Computed values

At the EAM (force field) level, B2 nickel monoaluminide in Pm-3m, #221 (-1.6% (110) biaxial strain) (remark: without LO-TO splitting) shows a top optical phonon of 353 cm⁻¹.
At the PBE level, tetragonal Ga2AlN2P in I-4m2, #119 (remark: doubtful: it includes the strain energy of another functional's geometry) shows an energy of formation of -0.49 eV per atom.
According to PW91, L12 SnPt3 has a density of states within about 0.2 eV of the Fermi level of 0.291 states/eV per atom and a mean Fermi velocity of 3.164 10⁵ m/s.
According to r2SCAN, tetragonal copper palladium platinum sulfide (CuPdPtS3) in P-4m2, #115 has a net moment of 0.00 μB per atom.
According to PBEsol, Si: silicon with 2 C, 1 Ge and 1 H added, and 1 Si removed, in charge state −1, structure 0996c1 has an energy from the start of -0.34 eV.
At the r2SCAN level, Na3MoO4Cl in P4/nmm shows a net moment of 0.00 μB per atom.
At the r2SCAN level, tetragonal palladium platinum gallium arsenide (Pd4PtGaAs) in P4/mmm, #123 shows a density of 11.74 g/cm³, an energy above competing phases of 2 meV/atom, a cohesive energy of 4.46 eV/atom and a states at Fermi level of 0.11 per eV per atom.
At the r2SCAN+rVV10 level, rhombohedral copper molybdenum chloride (Cu3Mo2Cl9) in R32, #155 shows a density of 3.39 g/cm³, an energy above competing phases of 113 meV/atom and a cohesive energy of 3.47 eV/atom.
According to r2SCAN, AlCrVTe4 in Pmc21 has a density of 5.40 g/cm³ and a cohesive energy of 3.47 eV/atom.
According to G0W0 with spin-orbit coupling, cubic TiK2TeO6 in Fm-3m, #225 has a computed band gap of 3.45 eV.
At the HSE06 level, orthorhombic cesium potassium indium phosphide (Cs2KInP2) in Ibam, #72 shows a computed least direct gap of 1.75 eV.
At the r2SCAN level, monoclinic Li5NaB2N4 in P2_1, #4 shows a volume of 9.9 Å³ per atom.
According to evGW0, tetragonal sodium gallium sulfide (NaGaS2) in I-42d, #122 has a computed band gap of 4.73 eV.
At the r2SCAN level, rhombohedral strontium hafnium phosphide (SrHfP2) in R-3m, #166 shows a volume of 22.7 Å³ per atom.
At the G0W0 from r2SCAN level, hollandite-type manganese(IV) oxide (start: r²SCAN) shows a band gap by G0W0 from r2SCAN of 2.17 eV, a least direct gap within one spin by G0W0 from r2SCAN of 2.30 eV, a splitting of the conduction edge between the spins by G0W0 from r2SCAN of 0.00 eV and a splitting of the valence edge between the spins by G0W0 from r2SCAN of 0.00 eV. As measured, it has a band gap of 1.3 eV (α).
At the HSE06 level, hexagonal dipotassium telluride in P6_3/mmc, #194 shows a computed band gap of 2.24 eV.
At the PET-OMat-S (machine-learned potential) level, rutile-type osmium(IV) oxide ((110) plane strained biaxially by -4.5%, remaining dimensions unchanged) shows an energy relative to the unstrained cell of 121.3 meV/atom and a mean in-plane stress, positive in tension of -44.26 GPa.
At the r2SCAN level, B2 AgLu shows a volume of 22.1 Å³ per atom.
According to r2SCAN, triclinic sodium thallium gallium oxide (Na2Tl3GaO4) in P1, #1 has a density of 6.85 g/cm³ and a cohesive energy of 3.53 eV/atom.
According to r2SCAN+rVV10, SrPdBi in F-43m has a density of 7.96 g/cm³, an energy above competing phases of 136 meV/atom, a cohesive energy of 3.66 eV/atom and a states at Fermi level of 0.94 per eV per atom.
According to r2SCAN, monoclinic bismuth orthoniobate in C2/c, #15 has a Fröhlich coupling α of the electrons of 3.04, a binding of the electrons' large polaron of 188.0 meV, a Fröhlich coupling α of the holes of 2.27, a binding of the holes' large polaron of 139.4 meV, an electronic permittivity behind the polarons of 6.15 and a static permittivity behind the polarons of 59.9.
At the r2SCAN level, rock-salt scandium monoarsenide (-2.4% (001) biaxial strain) shows a computed band gap of 0.00 eV. Experimentally, unstrained ScAs (Fm-3m) has a band gap of 0 eV (metallic, no gap).
According to r2SCAN, Ra2AcBiO6 in R-3 has a density of 8.94 g/cm³, an energy above competing phases of -76 meV/atom and a cohesive energy of 5.06 eV/atom.
According to r2SCAN+rVV10, tetragonal rubidium indium selenide in I4/mcm, #140 has a density of 4.97 g/cm³, an energy above competing phases of -58 meV/atom and a cohesive energy of 3.32 eV/atom.